Simulation summary

| crystal | symmetry | system | theory | remark | result | measured |
|---|---|---|---|---|---|---|
| Hf2CuN | Cmcm | - | r²SCAN | - | real part of the dielectric function at 633 nm -1.9; imaginary permittivity ε″ at 633 nm 24 | - |
| ScZr5Rh6 | Cmmm | - | r²SCAN | - | absorptive part of the interband relative permittivity at 3 eV 11; absorptive part of the interband relative permittivity at 5 eV 13 | - |
| hexagonal zirconium monophosphide | - | - | LDA | - | average volume per atom 17.9 Å3/atom | ZrP (Fm-3m): volume 18.30 Å³/atom (diffraction) |
| PrCo4As12 | Im-3 | - | r²SCAN | 4f moments left out | largest atomic magnetic moment 0.64 μB; μ_0M 0.118 T; absolute value of the spin polarization at E_F 71 %; E(lowest non-FM order) − E(FM) 28 meV per magnetic atom | - |
| Nb2TiMo | Cmm2 | - | r²SCAN | - | dimensionless electron–phonon coupling λ_el-ph 1.434; electron mean free path (EMFP) at 300 K 1.792 nm | Nb2TiMo (alloy, Im-3m): electron–phonon coupling constant 0.55 (by McMillan's formula, McMillan formula from Tc and Debye temperature) |
| Gd2CuO4 | Cmce | - | r²SCAN | - | log-log slope of magnetic moment versus volume 0.04; bulk modulus B 128 GPa | - |
| Cu2Sb-type MnAlGe | P4/nmm | - | r²SCAN | - | largest atomic magnetic moment 2.56 μB; μ_0M 0.624 T; absolute value of the spin polarization at E_F 45 %; E(lowest non-FM order) − E(FM) 24 meV per magnetic atom | ordered moment 1.4 μB (powder, for Mn, neutron diffraction), saturation magnetisation 0.36 T |
| ferroelectric orthorhombic hafnia | - | magnesium-magnesium pair (MgHf–MgHf) | r²SCAN | - | metastable transition level ε(-2/-1) measured from the VBM 0.40 eV; metastable transition level ε(-3/-2) measured from the VBM 1.19 eV | - |
| ordered AgGaTe1.5Se0.5 | C2 | fluorine dopant on a selenium site (FSe) | HSE06 | - | transition level ε(-1/+1) measured from the VBM 0.87 eV; transition level ε(-1/+1) measured down from the CBM 0.39 eV | - |
| Y6SnBi2Te3 | C2/m | - | r2SCAN+rVV10 | - | avg. Bader charge (Y) 1.68 e; avg. Bader charge (Sn) -2.06 e; avg. Bader charge (Bi) -1.77 e; avg. Bader charge (Te) -1.50 e | - |
| V2Ni | Fmmm | +1% biaxial strain in the (010) plane | MEAM (force field) | doubtful: it relaxed to a cell whose proportions differ from the given one's by over 8% | strain-induced change in total energy 2.880 meV/atom; half-trace of the in-plane stress tensor (compression negative) 3.532 GPa | - |
| LaYTl2S4 | P2/m | - | PBEsol | - | lowest q = 0 optical phonon frequency ν_opt (minus sign if imaginary) 34.16 cm-1; average electronic part of the relative permittivity 7.465; static refractive index n(0) averaged over directions 2.732 | - |
| cubic Y2Ti2O7(110) with an orthorhombic NiB(110) overlayer | - | - | r2SCAN+rVV10 with HSE06 band edges | this method failed a lab check: a barrier's change between two metals on one substrate | n-type SBH 0.94 eV; p-type SBH 3.56 eV | - |
| Pt2GaSb | P-6m2 | - | r2SCAN+rVV10, for the best-conducting or the mean polarisation | above a zero of ε1 at 3.52 eV that is too damped to count | lowest plasmon energy for the most conductive or the average polarisation 15.71 eV | - |
| Pb3SI3Br | P2_1/m | - | r2SCAN+rVV10 | - | computed electronic band gap 2.21 eV | - |
| zinc blende Si0.5Ge0.5 | - | boron-vacancy pair (BGe–VGe), an ordered alloy | HSE06 | B_Ge–v_Ge(-2) can rearrange into a lower defect; B_Ge–v_Ge(-3) can rearrange into a lower defect; at or just beyond a band edge in HSE06 | transition level ε(-3/-2) measured from the VBM 1.09 eV; transition level ε(-3/-2) measured down from the CBM 0.01 eV | - |